DFT results

Within r2SCAN+rVV10, Cu₂GeTeSe₂ (#36) is found to have a magnetic moment per atom of 0.00 Bohr magnetons per atom. Within r2SCAN+U, CuNiP₂O₇ (#5) is found to have an E_hull of 18 meV per atom and a density of 4.21 g/cc. rocksalt indium arsenide was studied in r²SCAN, where its theoretical band-gap energy equals 0.00 eV. Experiment gives InAs (F-43m) a band gap of 0.35 eV (298 K). Within r2SCAN+D3(BJ), niobium tetrafluoride (NbF₄) (#139) is found to have an a of 4.074 angstrom, a unit-cell parameter c of 7.916 angstrom, a density of 4.268 g/cc, an average nearest-neighbor distance of 1.939 angstrom, a minimum first-shell distance around Nb of 1.874 angstrom and a longest center-to-vertex distance in the Nb coordination polyhedron of 2.037 angstrom. As measured, it has a = 4.081, c = 8.162 Å (powder X-ray diffraction) and a density of 4.01 g/cm³ (powder, directly observed density).